Calculated properties

formula  symmetry  case  theory  remark  result  expt.
Cu₅O₂(SeO₃)₂Cl₂  P1̄  -  r2SCAN+rVV10  -  volume 13.8 Å³ per atom  Cu5O2(SeO3)2Cl2 (P21/c): volume = 14.04 Å³/atom (diffraction)
BaWON₂  Amm2  -  DFT-r2SCAN  -  magnetic moment 0.00 μB per atom  -
ErCuSi  P6₃/mmc  -  DFT-PBE  4f moments left out  magnetic moment 0.00 μB per atom  -
Ta₃Ga  Pm3̄n  no spin  DFT-r2SCAN  -  density 14.80 g/cm³; cohesive energy 6.80 eV/atom; states at Fermi level 1.407 per eV per atom  -
NaAlI₄  P2₁2₁2₁  -  r2SCAN+rVV10  -  calculated least direct gap 3.90 eV  -
AlMoC2  P-6m2  -  DFT-r2SCAN  -  density of states within about 0.2 eV of the Fermi level 0.223 states/eV per atom; mean Fermi velocity 8.049 10⁵ m/s  -
α-cristobalite SiO₂  P4₁2₁2  -  rigid-ion Morse (force field)  -  bulk modulus 17 GPa  bulk modulus = 16.4 GPa (α-cristobalite, 298 K, adiabatic)
rutile SnO2  P42/mnm  -2% biaxial strain in the (001) plane  DFT-PBEsol  -  lattice constant a 4.675 Å; lattice constant c 3.263 Å; density 7.018 g/cm³; mean distance to the nearest neighbour 2.028 Å; shortest distance from O to its first shell of neighbours 2.028 Å; longest distance from O to its first shell of neighbours 2.072 Å  unstrained SnO2 (rutile, P42/mnm): density = 6.85 g/cm³; unstrained SnO2 (tetragonal, P42/mnm): a = 4.737, c = 3.185 Å
MnF4  Cmce  -  r2SCAN+U  -  largest altermagnetic splitting 0.07 eV; mean altermagnetic splitting 0.015 eV; lead of the best altermagnetic order over the best other -0.2 meV per magnetic atom  -
Co₃V₂O₈  R3̄m  -  r2SCAN+U  -  calculated least direct gap 2.42 eV  -
chalcopyrite-type LiPN₂  -  -  AFQMC on cohesion (against r2SCAN)  -  correction by AFQMC to the cohesive energy 0.04 eV per atom  -
Sc₂AlN₃  P3m1  -  DFT-PBEsol  -  volume 12.9 Å³ per atom  -
ZrBe2H  P-6m2  -  DFT-r2SCAN  -  resistivity at 300 K of a square wire 8 nm wide in r2SCAN 13.5 μΩ cm  -
K₂CrSe₂  Ibam  -  r2SCAN+rVV10  -  volume 29.5 Å³ per atom  -
Na3VOS3  R3m  -  DFT-r2SCAN  -  density 2.42 g/cm³; energy above competing phases 54 meV/atom; cohesive energy 3.97 eV/atom  -
Bi2Te3  R-3m  sheet, 1 layer  r2SCAN+rVV10  -  cleavage energy 0.30 J/m²  -
TlTmTe₂  P6₃/mmc  -  r2SCAN+rVV10  4f levels left out  calculated band gap 0.70 eV  -
L12 ScAl₃  Pm3̄m  -  DFT-r2SCAN  -  calculated band gap 0.00 eV  -
LiAg₂TaTe₄  I222  -  r2SCAN+rVV10  -  calculated excess of a free layer's least direct gap over its band gap 0.74 eV; depth of a free layer's highest filled level below the vacuum's 5.25 eV; step in the vacuum level across a free layer 0.00 eV; calculated excess of a free layer's band gap over the crystal's 0.01 eV; net moment of a free layer 0 μB per nm²  -
zinc-blende ZnSe  F-43m  -  PBEsol+D3(BJ)  -  hole mass (harmonic mean over directions) 0.202 m_e  hole mass = 0.6 m_e (density-of-states)
Sc₃RhSi₃  C2/m  -  DFT-r2SCAN  -  density 4.40 g/cm³; energy above competing phases 18 meV/atom; cohesive energy 5.50 eV/atom; states at Fermi level 0.48 per eV per atom  -
KNiO₂  P2₁/c  double counting: following, kelvin: 600  PBEsol+DMFT at 600 K, paramagnetic  -  gap of the paramagnet by DMFT 0.0 eV; paramagnet's largest lasting local moment along one axis by DMFT 1.0 μB; largest instantaneous local moment along one axis by DMFT 1.39 μB  -
YGaN₂  P4̄m2  -3% biaxial strain in the (001) plane  DFT (LDA)  -  hole mass (harmonic mean over directions) 1.260 m_e  -
TiH₃  Fm3̄m  -  DFT-PBE  -  density 3.76 g/cm³; cohesive energy 3.18 eV/atom; states at Fermi level 0.47 per eV per atom  -